crystal & symmetry & method & K$_0$ [GPa] & experiment \\
\hline
BaBi2O4 & C2/m & r²SCAN & 19 & - \\
AgCu4Al3 & P3m1 & GGA-PBEsol & 121 & - \\
Ti2Ir3Ga2 & R-3m & r²SCAN & 200 & - \\
La5Ni2Sn & I4/mcm & r²SCAN & 47 & - \\
tetragonal BaSc$_2$Bi$_2$O & No. 123 & r2SCAN+rVV10 & 59 & - \\
tetragonal Li$_3$CuO$_3$ & No. 136 & r2SCAN+U & 86 & - \\
tetragonal AgHg$_2$InS$_4$ & No. 121 & r2SCAN+rVV10 & 62 & - \\
orthorhombic BaMgF$_4$ (barium magnesium fluoride) & No. 36 & AM05 & 58 & bulk modulus 60.65 GPa (orthorhombic, 293 K, adiabatic, Hill average of single-crystal constants, ultrasonic pulse) \\
monoclinic Y$_2$SiO$_5$ (yttrium orthosilicate) & No. 14 & r²SCAN & 151 & Y2SiO5 (C2/c): bulk modulus 108 GPa (polycrystal, impulse excitation) \\
monoclinic CaZn$_2$IrO$_6$ & No. 15 & r²SCAN & 137 & - \\
triclinic C$_{11}$H$_{11}$ClN$_2$O$_3$ & No. 2 & r2SCAN+rVV10 & 15 & - \\
orthorhombic SrAu$_{10}$Al$_2$ & No. 69 & r²SCAN & 103 & - \\
hexagonal LaRhIn & No. 189 & r²SCAN & 90 & - \\
Lu5TiZn6 & Immm & GGA-PBEsol & 80 & - \\
hexagonal Hf$_4$InGaP$_2$ & No. 187 & r²SCAN & 120 & - \\
orthorhombic LiHoGe$_2$Te$_4$ & No. 55 & r2SCAN+rVV10 & 34 & - \\
monoclinic MgSc$_5$N$_6$ & No. 12 & r²SCAN & 198 & - \\
tetragonal CaNi$_4$As$_2$ & No. 136 & r²SCAN & 142 & - \\
triclinic Pd$_2$Cu$_{13}$ & No. 2 & GGA-PBEsol & 174 & - \\
monoclinic Ni$_5$Sb$_2$ & No. 12 & r²SCAN & 166 & - \\
rhombohedral Sr$_5$Cr$_5$O$_{14}$ & No. 166 & r2SCAN+rVV10 & 136 & - \\
monoclinic Ba$_4$Rh$_3$O$_{10}$ & No. 14 & r²SCAN & 101 & - \\
monoclinic CaTl$_2$Cl$_4$ & No. 12 & SevenNet-l3i5 (machine-learned potential) & 13 & - \\
tetragonal Yb$_2$Pd$_2$Cd & No. 127 & r²SCAN & 73 & - \\
YPt2Al3 & P6/mmm & r²SCAN & 143 & - \\
orthorhombic Y$_4$RhPt$_3$ & No. 25 & r²SCAN & 107 & - \\
Mg2VPd9 & P4/mmm & r²SCAN & 155 & - \\
orthorhombic Sc$_3$Fe$_2$Si$_3$ & No. 63 & GGA-PBEsol & 135 & - \\
orthorhombic BeBr$_2$ (beryllium bromide) & No. 72 & r2SCAN+rVV10 & 12 & - \\
orthorhombic Sr$_4$ZnSi$_3$ & No. 25 & MACE-MPA-0 (machine-learned potential) & 40 & - \\
LaTe3 & Cmcm & r2SCAN+D4 & 40 & - \\
pyrite-type manganese disulfide & - & r2SCAN+D4 & 68 & bulk modulus 76 GPa (hauerite, static compression) \\